At the DFT-LDA level, cobalt germanide (CoGe) (Pm-3m, no. 221) shows a V/N of 11.6 Å³/atom.
According to r2SCAN meta-GGA, CoRu2Ga2Al (P4/mmm) has a V/N of 12.9 Å³/atom.
At the DFT (PBEsol) level, KLaS2 (R-3m) (at 3 GPa) shows a V/N of 26.4 Å³/atom. In the lab, KLaS2 (R-3m) at ambient pressure shows a volume of 28.79 Å³/atom (300 K, diffraction).
At the DFT (PBE) level, titanium niobium nitride (TiNb2N3) (P-6m2, no. 187) shows a V/N of 10.6 Å³/atom.